| Formula | Space group | Case | Functional | Computed smallest direct gap [eV] | expt. |
|---|---|---|---|---|---|
| RbSnAs | P63mc | at the lattice parameters of KSnAs | DFT (PBEsol) | 0.456 | - |
| HfO2 | Pca21 | (100) surface, 7.8 Å film | HSE06@PBE | 5.945 | bulk HfO2 (monoclinic, P21/c): smallest direct gap 5.61 eV (powder, 300 K, diffuse reflectance) |
| ordered Ga0.25Al0.75As | P-43m | at the lattice parameters of InAl3As4 | HSE06 hybrid DFT | 1.842 | unstrained Ga0.25Al0.75As (alloy, F-43m): smallest direct gap 2.42 eV (300 K, Schottky barrier photoresponse) |
| cubic GaP | - | - | DFT (PBEsol) | 1.819 | smallest direct gap 2.78 eV (E0 end point of the alloy series) |
| Ruddlesden-Popper Sr2TiO4 | I4/mmm | 8 GPa | mBJ | 3.251 | - |
| 2H-SnS2 | P-3m1 | +1% biaxial strain in the (0001) plane | DFT-LDA | 1.326 | unstrained SnS2 (CdI2 type (C6), P-3m1): smallest direct gap 2.88 eV (direct transition, optical absorption) |
| FeP2 | Pnnm | on the lattice of RuP2 | GW (G0W0 from PBEsol) | 0.671 | - |
| ordered In0.5Sc0.5N | P3m1 | at the lattice parameters of InAlN2 | r2SCAN meta-GGA | 2.287 | - |
| BaCdPF | P4/nmm | - | DFT-LDA | 0.965 | - |
| rutile GeO2 | - | biaxial ε_∥ = -1.2%, (001) plane | HSE06 hybrid DFT | 3.697 | unstrained GeO2 (rutile, P42/mnm): band gap 4.68 eV (10 K, optical absorption) |
| rock-salt SrSe | Fm-3m | +3% biaxial strain in the (001) plane | HSE06@PBE | 3.686 | unstrained SrSe (NaCl type, Fm-3m): smallest direct gap 4.47 eV (single crystal, 2 K, direct gap at X point) |
| hexagonal diamond Si | P63/mmc | - | PW91 | 0.950 | Si (diamond, Fd-3m): smallest direct gap 3.4 eV (approximate) |
| BeZnSeTe | R3m | +3% [0001] uniaxial strain | WC | 1.290 | - |
| ordered Cd0.5Hg0.5S | P3m1 | 2 GPa | PBE0 | 1.996 | - |
| 3R-MoSe2 | R3m | +2% biaxial strain parallel to (0001), zero out-of-plane strain | DFT-LDA | 1.394 | unstrained MoSe2 (2H, P63/mmc): smallest direct gap 1.6 eV |
| Sn2GeSiO8 | Cmmm | - | PBE0@PBE | 4.007 | - |
| AlSb | F-43m | -3% uniaxial strain along [110] | DFT (PBEsol) | 1.336 | unstrained AlSb (zincblende, F-43m): smallest direct gap 2.22 eV |
| VCoSi | F-43m | - | r2SCAN meta-GGA | 1.401 | - |
| SnSSe | C2/m | +1% [010] uniaxial strain | DFT (PBE) | 0.949 | - |
| BN | F-43m | +2% biaxial strain in the (110) plane | HSE06@PBE | 9.997 | BN (hexagonal (layered), P63/mmc): smallest direct gap 6.42 eV (film, 300 K, photocurrent excitation spectroscopy) |
| Al2GaP3 | Cc | - | HSE06@PBE | 2.657 | - |
| tetragonal PbTiO3 | P4mm | biaxial ε_∥ = +2.4%, (001) plane | HSE06 hybrid DFT | 3.110 | - |
| Ga3AlP4 | R3m | - | HSE06 hybrid DFT | 2.696 | - |
| ordered Mg0.5Zn0.5O | P3m1 | - | GW (G0W0 from PBE) | 3.516 | Mg0.5Zn0.5O (alloy, P63mc): band gap 4.5 eV (film) |